DFT results

compound  symmetry  case  functional  remark  result  lab value
Ba₂TiOS₃  Immm  at the lattice parameters of Ba₂HfOS₃  DD-PBE0  -  calculated smallest direct gap 1.756 eV  -
ordered Zr₀.₅Ti₀.₅MoSi₂  Pmm2  tantalum-for-zirconium substitution, on 1 of 4 sublattice sites  r2SCAN  -  density of states within about 0.4 eV of the Fermi level 0.573 states/eV per atom  -
ZrVB₄  Immm  -  BEEF-vdW  -  volume 9 Å³ per atom  -
orthorhombic LaFeO₃  -  -  HSE06  -  calculated least direct gap 3.65 eV  -
LaFeF6  Fm-3m  -  PBEsol+U  doubtful  hole mass (harmonic mean over directions) 1.227 m_e  -
Ga₄B₂As₃Sb₃  P3m1  biaxial ε∥ = +1.5%, (0001) plane  PBEsol  -  lowest optical phonon at the zone centre (negative if imaginary) 31.81 cm⁻¹  -
ordered Mg₀.₄Cd₀.₄Hg₀.₂Se  Imm2  -  r2SCAN  -  lowest optical phonon at the zone centre (negative if imaginary) 25.14 cm⁻¹; mean electronic relative permittivity 5.953; long-wavelength refractive index (mean over directions) 2.440  -
Ba₂Sr(BO₃)₂  C2/m  -  r2SCAN  -  energy above hull 0.0 meV/atom; cohesive energy 6.26 eV/atom; density 4.93 g/cm³  -
CdTe(111)A [F4̄3m]/TaBO₄(110) [I4₁/amd] interface, coincidence cell 2  -  -  r2SCAN+rVV10 with HSE06 band edges  -  valence offset (film less substrate) 4.61 eV; conduction offset (film less substrate) 0.607 eV  -
naldrettite (Pd₂Sb)  -  -  r2SCAN+SOC  The undoped crystal's own electrons and holes change the coefficient by 10 μV/K or more up to 10²¹ per cm³ at 300 K, up to 10²¹ at 600 K and up to 10²¹ at 900 K, and the second set's often at heavier doping and lower temperature too. Those values, of which some even have their sign reversed, hang on the overlap, and on giving electrons and holes the same relaxation time. HSE06 gives these bands no gap  undoped Seebeck coefficient (300 K) -2 μV/K; undoped Seebeck coefficient (600 K) 2 μV/K; undoped Seebeck coefficient (900 K) 7 μV/K  -
CaNb2O6  C2/m  +1% biaxial strain in the (001) plane, other dimensions held  HSE06  -  calculated smallest direct gap 5.336 eV; energy relative to the unstrained cell 2.474 meV/atom; mean in-plane stress, positive in tension 2.825 GPa  -
La₂MnZnAs₂S₂  P4̄m2  under biaxial strain of +1% in the (100) plane, other dimensions fixed  PBEsol+DMFT  -  largest lasting moment of a d shell in the paramagnet 4.589 μB; largest instantaneous moment of a d shell 4.638 μB  -
Ta₅WCo₄  P4/mmm  at the lattice parameters of Ta₅WMo₄  PBEsol  -  elastic constant C13 97.49 GPa; elastic constant C33 201.6 GPa; elastic constant C44 38.23 GPa; largest spin moment on one atom 1.546 μB; Poisson's ratio (Hill average) 0.349; longitudinal speed of sound in a polycrystal 3.867 km/s  -
Cd₂PaPuO₈  Cmmm  -  r2SCAN  -  mean Bader charge (Cd) 1.41 e; mean Bader charge (Pa) 2.96 e; mean Bader charge (Pu) 2.76 e; mean Bader charge (O) -1.07 e  -
HfZr2NiIr2Al3  Amm2  -  r2SCAN  -  wavelength (dip in reflectance) 600 nm; reflectance (dip in reflectance) 52 %  -
TiGeTe  P4/nmm  at the lattice parameters of HfGeTe  PBEsol+SOC  -  density of states within about 0.2 eV of the Fermi level 0.436 states/eV per atom  -
interface between Bi₃Ti and a-SiO₂  -  -  r2SCAN with HSE06 band edges  a learned potential made the glass; doubtful  hole barrier 5.175 eV  -
HfZr₅In₃N₃  Cm  -  HSEsol  -  volume 17 Å³ per atom  -
LaIr₄Sn₆  I4̄2m  -  r2SCAN  -  colour CIELAB (L*) 75; colour CIELAB (a*) -4; colour CIELAB (b*) -1; colour CIELAB (C*) 4  -
Pb₇Bi₄Se₁₃  C2/m  -  r2SCAN+rVV10  -  lattice constant a 14.072 Å; lattice constant b 4.229 Å; lattice constant c 23.654 Å; cell angle β 96.79 degrees  a = 13.991, b = 4.262, c = 23.432 Å (300 K, on the paper's own axes)
ScPt₆Zn  P4/mmm  -  HSE06  -  energy of formation -0.8 eV per atom  -
TiGe₂ in contact with InGaAs₂(001)  -  -  r2SCAN with HSE06 band edges  this method failed a lab check: a barrier's change between two contacts on one III–V crystal; this method failed a lab check: a barrier's change between two nitrides or other such compounds on Si or Ge  hole barrier 0.65 eV  -
Ba₂SrTeO₆  R3̄  -  G0W0@r2SCAN  -  calculated band gap by G0W0 6.04 eV  -
CeMg3  Fm-3m  -  r2SCAN  -  states at the Fermi level 0.57 per eV per atom  -
GeTa₂O₆  Cc  -  r2SCAN  -  elastic constant (C11) 218 GPa; elastic constant (C12) 82.7 GPa; elastic constant (C13) 58.3 GPa; elastic constant (C22) 219 GPa; elastic constant (C23) 97.1 GPa; elastic constant (C33) 218 GPa  -
Sr3Pd4Si2  C2/m  -  r2SCAN  -  unscreened plasma energy of free electrons 3.95 eV; least unscreened plasma energy over polarisations 1.31 eV; lowest plasmon 11.56 eV; plasmonic quality −ε1/ε2 at 633 nm 0.56; sunlight absorbed by an opaque piece 40 %; daylight through a 10 nm film 45 %  -
K₃MoO₃(PO₄)  C2/m  -  r2SCAN  -  isochoric specific heat at 298 K 0.627 J/(g K)  -
Gd₂W₂O₉  P2₁/c  -  r2SCAN shifted to the HSE06 gap  -  refractive index at 589 nm (at 43° from c) 2.19; refractive index at 589 nm (along b) 2.23; refractive index at 589 nm (at 25° from a) 2.31  -
Al₂GeSe  I4̄2d  -  r2SCAN  -  mean Bader charge (Al) 1.95 e; mean Bader charge (Ge) -2.29 e; mean Bader charge (Se) -1.60 e  -
HgCN₂  P2₁/c  under biaxial strain of +3% in the (010) plane, other dimensions fixed  vdW-DF-cx  -  calculated smallest direct gap 2.173 eV  -
Fe2SiO4  Pnma  -  r2SCAN+D4  -  elastic constant C33 271 GPa; elastic constant C44 45.3 GPa; elastic constant C66 31.6 GPa  -
MgCo₂BiO₆  R3  biaxial ε∥ = -2%, (0001) plane  r2SCAN  -  lattice constant a 5.076 Å; lattice constant c 13.30 Å; density 7.507 g/cm³; mean distance to the nearest neighbour 1.932 Å; shortest distance from Mg to its first shell of neighbours 2.053 Å; longest distance from Mg to its first shell of neighbours 2.106 Å  -